Calculated properties

[DFT-r2SCAN] Rb2Li2ThO4 (space group No. 12), N dopant on an O site (4-fold site), sublattice concentration 1/16: lattice parameter a = 12.78 Å, unit-cell parameter b = 3.632 Å, length of lattice vector c = 6.744 Å, average bond length at the dopant site (4 nearest neighbors) = 2.166 Å, volume change per atom = 0.355 %
[DFT-PBE] barium magnesium niobium oxide (Ba3MgNb2O9) (space group No. 164): lattice parameter a = 5.824 Å, length of lattice vector c = 7.147 Å; vs measured: a = 5.776, c = 7.089 Å (perovskite, ceramic)
[r²SCAN0] sodium trihydrogen selenite (NaH3Se2O6) (space group No. 14): lattice parameter a = 5.783 Å, unit-cell parameter b = 4.858 Å, length of lattice vector c = 11.497 Å, crystallographic angle β = 118.16 deg
[optB88-vdW] europium oxysulfate (Eu2O2(SO4)) (space group No. 15): lattice parameter a = 13.725 Å, unit-cell parameter b = 4.232 Å, length of lattice vector c = 8.209 Å, crystallographic angle β = 107.72 deg
[DFT-HSE06] SrZnC2N4 (space group No. 11), O dopant on a N site (site 2 of 3), sublattice concentration 1/16: lattice parameter a = 3.633 Å, unit-cell parameter b = 6.473 Å, length of lattice vector c = 10.06 Å, average distance from the dopant atom to the nearest neighboring atom = 1.256 Å, volume change per atom = -0.224 %
[DFT-HSE06] dipotassium trimolybdate (K2Mo3O10) (space group No. 15): lattice parameter a = 14.230 Å, unit-cell parameter b = 8.246 Å, length of lattice vector c = 8.827 Å, crystallographic angle β = 98.79 deg
[DFT-PBEsol] Ca2ZrPbO6 (space group No. 146): lattice parameter a = 5.684 Å, length of lattice vector c = 14.53 Å, density = 5.816 g cm⁻³, ⟨dNN⟩ = 2.137 Å, avg. distance from Ca to its 6 NNs = 2.376 Å
[DFT-r2SCAN] PdCu4 (space group P42/m), Li substituting for Cu (site 2 of 4), 1 in 32: lattice parameter a = 5.815 Å, length of lattice vector c = 7.252 Å, average bond length at the dopant site (12 nearest neighbors) = 2.611 Å, volume change per atom = -0.029 %
[DFT-PBEsol] Ru2Co3Ni5 (space group P3m1), Pt substituting for Ni (site 4 of 5), 6.67% Pt: lattice parameter a = 2.546 Å, length of lattice vector c = 20.18 Å, average bond length at the dopant site (12 nearest neighbors) = 2.568 Å, volume change per atom = 1.387 %
[DFT-r2SCAN] BaCa2PSb (space group No. 99): lattice parameter a = 5.241 Å, length of lattice vector c = 6.993 Å, density = 3.200 g cm⁻³, ⟨dNN⟩ = 2.925 Å
[DFT-HSE06] KAlSe2 (space group No. 122), pressurized to 6 GPa: lattice parameter a = 7.083 Å, length of lattice vector c = 7.746 Å, density = 3.829 g cm⁻³, ⟨dNN⟩ = 2.532 Å, smallest first-neighbour distance of potassium = 3.096 Å, largest K–ligand distance in the first coordination shell = 3.096 Å
[DFT-PBE] alpha-tungsten(VI) chloride: lattice parameter a = 6.887 Å, length of lattice vector c = 18.127 Å; vs measured: a = 6.088, c = 16.68 Å (α)
[DFT-r2SCAN] InGa4P2Sb3 (space group R3m), at 4 GPa: lattice parameter a = 4.130 Å, length of lattice vector c = 50.67 Å, density = 5.463 g cm⁻³, ⟨dNN⟩ = 2.453 Å, smallest first-neighbour distance of indium = 2.524 Å, largest In–ligand distance in the first coordination shell = 2.774 Å
[DFT-r2SCAN] Mg2CdPd3Zn2 (space group Immm): lattice parameter a = 3.670 Å, unit-cell parameter b = 4.106 Å, length of lattice vector c = 16.59 Å, density = 8.121 g cm⁻³, ⟨dNN⟩ = 2.696 Å
[DFT-PBEsol] Au5Cu4 (space group I4/mmm): lattice parameter a = 8.450 Å, length of lattice vector c = 3.683 Å, density = 15.65 g cm⁻³, ⟨dNN⟩ = 2.668 Å, avg. distance from Cu to its 12 NNs = 2.732 Å
[DFT-r2SCAN] zinc telluride (ZnTe) (space group No. 186), initial space group P63mc, form 1: lattice parameter a = 4.318 Å, length of lattice vector c = 21.23 Å, density = 5.611 g cm⁻³, ⟨dNN⟩ = 2.645 Å, minimum nearest-neighbour distance for Zn = 2.644 Å; vs measured: ZnTe (cubic, F-43m): density = 5.636 g/cm³ (single crystal, 298 K)
[DFT-r2SCAN] vanadium trichloride (VCl3) (space group No. 167): lattice parameter a = 6.032 Å, length of lattice vector c = 16.21 Å, density = 3.068 g cm⁻³, ⟨dNN⟩ = 2.389 Å, avg. distance from V to its 6 NNs = 2.389 Å; vs measured: VCl3 (R-3): density = 2.82 g/cm³ (293 K, pyknometry)
[DFT-HSE06] LiLa2AgO2S2 (space group No. 115): lattice parameter a = 4.036 Å, length of lattice vector c = 8.931 Å, density = 5.579 g cm⁻³, ⟨dNN⟩ = 2.464 Å
[DFT-r2SCAN] RuInO4 (space group No. 14), (001) in-plane biaxial strain of -1.5%: lattice parameter a = 5.600 Å, unit-cell parameter b = 4.686 Å, length of lattice vector c = 5.658 Å, density = 6.662 g cm⁻³, ⟨dNN⟩ = 1.956 Å, smallest first-neighbour distance of oxygen = 1.907 Å
[DFT-r2SCAN] IrCo2Cu2Al (space group No. 44): lattice parameter a = 4.160 Å, unit-cell parameter b = 4.933 Å, length of lattice vector c = 7.314 Å, density = 10.27 g cm⁻³, ⟨dNN⟩ = 2.431 Å
[DFT-PBEsol] BaCrF6 (space group No. 225), parallel spins: lattice parameter a = 8.765 Å, density = 2.992 g cm⁻³, ⟨dNN⟩ = 1.915 Å
[DFT-r2SCAN] Y6ZnSe5 (space group C2/m): lattice parameter a = 7.106 Å, unit-cell parameter b = 12.28 Å, length of lattice vector c = 7.088 Å, density = 5.657 g cm⁻³, ⟨dNN⟩ = 2.840 Å, lattice parameter β (conventional cell) = 109.4 deg
[DFT-r2SCAN] ZnO (space group F-43m), H substituting for O, 12.5% H: lattice parameter a = 4.577 Å, average bond length at the dopant site (4 nearest neighbors) = 2.019 Å, volume change per atom = 0.894 %
[DFT-r2SCAN] KPtF6 (space group R-3): lattice parameter a = 7.372 Å, length of lattice vector c = 7.283 Å, density = 5.059 g cm⁻³, ⟨dNN⟩ = 2.014 Å; vs measured: a = 7.45 Å (powder XRD)
[rev-vdW-DF2] VMoS2Te2 (space group Cm): lattice parameter a = 5.823 Å, unit-cell parameter b = 3.362 Å, length of lattice vector c = 13.22 Å, density = 6.048 g cm⁻³, ⟨dNN⟩ = 2.498 Å, avg. distance from Te to its 3 NNs = 2.715 Å
[DFT-r2SCAN] In2Al2NAs3 (space group Pmm2), -1% uniaxial strain along [001]: lattice parameter a = 4.018 Å, unit-cell parameter b = 7.934 Å, length of lattice vector c = 5.417 Å, density = 5.023 g cm⁻³, ⟨dNN⟩ = 2.254 Å, smallest first-neighbour distance of aluminum = 1.901 Å
[DFT-r2SCAN] InGa2AlP4 (space group No. 111), Si dopant on a Ga site, sublattice concentration 1/8: lattice parameter a = 5.568 Å, length of lattice vector c = 5.536 Å, average bond length at the dopant site (4 nearest neighbors) = 2.291 Å, volume change per atom = -0.569 %
[DFT-PBE] rock-salt strontium monotelluride: lattice parameter a = 6.718 Å; vs measured: a = 6.66 Å (cF8)
[rVV10] Bi4GeTe7 (space group P-3m1): lattice parameter a = 4.465 Å, length of lattice vector c = 24.341 Å; vs measured: a = 4.36 Å (GeSb4Te7 type, trigonal)
[DFT-r2SCAN] marcasite-type ruthenium dinitride, W dopant on a Ru site, sublattice concentration 1/8: lattice parameter a = 4.032 Å, unit-cell parameter b = 4.923 Å, length of lattice vector c = 2.737 Å, average bond length at the dopant site (6 nearest neighbors) = 2.103 Å, volume change per atom = 0.803 %
[DFT-r2SCAN] TiPtCu4 (space group No. 216), Pd dopant on a Pt site, 12.5% Pd doping: lattice parameter a = 6.722 Å, average bond length at the dopant site (16 nearest neighbors) = 2.822 Å, volume change per atom = 0.075 %
[BEEF-vdW] anti-CdCl2-type yttrium hypocarbide: lattice parameter a = 3.614 Å, length of lattice vector c = 18.357 Å; vs measured: a = 3.617, c = 17.96 Å (anti-CdCl2 type)